{"formula": "rock-salt cadmium monosulfide", "observed": "CdS (F-43m): highest zone-centre phonon 246 cm⁻¹ (film, 4.1 nm, 100 K, in situ resonant Raman)", "xc": "PET-OMAD-S (machine-learned potential)", "remark": "without LO-TO splitting", "top optical phonon [cm⁻¹]": 146}
{"formula": "La4NiCu3", "sg": "Pmm2", "xc": "r2SCAN", "density [g/cm³]": 6.84}
{"formula": "Sr2GaGeN", "sg": "P21/m", "case": "T = 300 K", "xc": "r2SCAN", "frequency below which heat is carried (50%) [cm-1]": 55, "frequency below which heat is carried (90%) [cm-1]": 106}
{"formula": "a-Ge42Se23Te35", "xc": "r2SCAN with HSE06's shift", "remark": "a learned potential made the glass; this method failed a lab check: Tauc gap, between like materials", "calculated Tauc gap [eV]": 0.603}
{"formula": "Bi3O2Se3", "sg": "I4/mmm", "xc": "r2SCAN+rVV10 and r2SCAN", "strongest infrared line [cm-1]": 219, "strongest infrared line's intensity [km/mol]": 3560, "total infrared intensity [km/mol]": 8846, "highest polar longitudinal frequency [cm-1]": 480}
{"formula": "kesterite-type CZGeSe", "observed": "a = 5.61 Å (X-ray diffraction)", "xc": "SCAN", "lattice constant a [Å]": 5.586, "lattice constant c [Å]": 11.090}
{"formula": "Y3IrAl3SnGe", "sg": "P-6", "xc": "r2SCAN", "field gradient Vzz (Y) [×10²¹ V/m²]": 2.56, "field gradient's asymmetry (Y)": 0.39, "field gradient Vzz (Al) [×10²¹ V/m²]": -3.08, "field gradient's asymmetry (Al)": 0.32, "quadrupole coupling size (Al) [MHz]": 10.9, "highest NQR line (Al) [MHz]": 3.21}
{"formula": "SrBr2·H2O", "sg": "Pnma", "xc": "r2SCAN", "electronic permittivity": 3.10, "ionic permittivity": 6.37, "refractive index": 1.76, "birefringence": 0.018, "reflectance below the gap": 0.076, "electronic polarisability [Å³ per formula unit]": 11.2}
{"formula": "LiAcSbH", "sg": "P3m1", "xc": "r2SCAN", "energy above hull [meV/atom]": 0.0, "cohesive energy [eV/atom]": 3.57, "density [g/cm³]": 6.97, "formation energy with spin-orbit coupling [eV/atom]": -1.069}
{"formula": "Nb10Ge7 (0001) surface", "sg": "P-31m", "xc": "the study of adsorption in HSE06+D4 (starting from r2SCAN's structures)", "adsorption energy of H by HSE06+D4 [eV]": -1.19, "adsorption energy of N by HSE06+D4 [eV]": -2.60, "adsorption energy of H less that of N by HSE06+D4 [eV]": 1.41}
{"formula": "ZrTaAl4", "sg": "F-43m", "xc": "r2SCAN", "colour CIELAB (L*)": 78, "colour CIELAB (a*)": 2, "colour CIELAB (b*)": -2, "colour CIELAB (C*)": 2}
{"formula": "Ba2MgSi2O7", "sg": "C2/c", "case": "Mg on Ba's site, in the growth that favours it most", "xc": "r2SCAN with HSE06 band edges", "formation energy with Fermi level in mid gap [eV]": 1.89}
{"formula": "EuAs2O4I", "sg": "P4/mmm", "xc": "MACE-MPA-0 (machine-learned potential)", "remark": "without LO-TO splitting", "top optical phonon [cm⁻¹]": 463}
{"formula": "C10H8Cl2F4Hg2O2", "sg": "P-1", "xc": "r2SCAN+rVV10", "energy of formation [eV per atom]": -0.52}
{"formula": "YIn7O12", "sg": "R-3", "xc": "r2SCAN", "net moment [μB per atom]": 0.00}
{"formula": "Ho6Zn23", "sg": "Fm-3m", "xc": "r2SCAN", "remark": "metallic, and in good metals electrons carry most of the heat", "bulk over shear modulus": 1.77, "longitudinal sound speed [km/s]": 4.25, "transverse sound speed [km/s]": 2.42, "mean sound speed [km/s]": 2.69, "Debye temperature [K]": 312, "minimum lattice thermal conductivity [W/(m K)]": 0.77}
{"formula": "Y2WO4(TeO3)2", "sg": "C2/c", "xc": "r2SCAN", "energy above hull [meV/atom]": 0.0, "cohesive energy [eV/atom]": 5.72, "density [g/cm³]": 6.47, "formation energy with spin-orbit coupling [eV/atom]": -2.430}
{"formula": "ZnAl2Se4(100) (I-4) covered by Al2O3(100) (C2/m)", "xc": "r2SCAN+rVV10 with HSE06 band edges", "valence offset (film less substrate) [eV]": -0.63, "conduction offset (film less substrate) [eV]": 2.77}
{"formula": "MnV(PO4)2(OH)2", "sg": "P-1", "xc": "r2SCAN+U", "Curie temperature [K]": 34, "mean field temperature [K]": 79, "Curie Weiss temperature [K]": 50, "magnon bandwidth [meV]": 55, "spin wave stiffness [meV Å²]": 29, "exchange stiffness [pJ/m]": 0.28}
{"formula": "Tl5AcSe4", "sg": "C2/m", "xc": "HSE06", "calculated band gap [eV]": 0.94}
{"formula": "NaSm3SiS7", "sg": "P63", "xc": "HSE06", "remark": "4f levels left out", "calculated least direct gap [eV]": 3.09}
{"formula": "CrB4(100) (Pnnm) grown on OsAl2(001) (I4/mmm)", "xc": "r2SCAN+rVV10", "remark": "this method failed a lab check: work of separation", "work of separation [J/m²]": 3.85}
{"formula": "CuFe2Rh3S8", "sg": "R3m", "case": "T = 600 K", "xc": "r2SCAN", "lattice thermal conductivity within one 100 nm grain (a) [W/(m K)]": 3.0, "lattice thermal conductivity within one 100 nm grain (b) [W/(m K)]": 3.0, "lattice thermal conductivity within one 100 nm grain (c) [W/(m K)]": 2.0}
{"formula": "SiBr2Cl", "sg": "C2/m", "case": "at 1 GPa", "xc": "HSE06+D3", "lowest optical phonon at the zone centre (negative if imaginary) [cm⁻¹]": 19.60}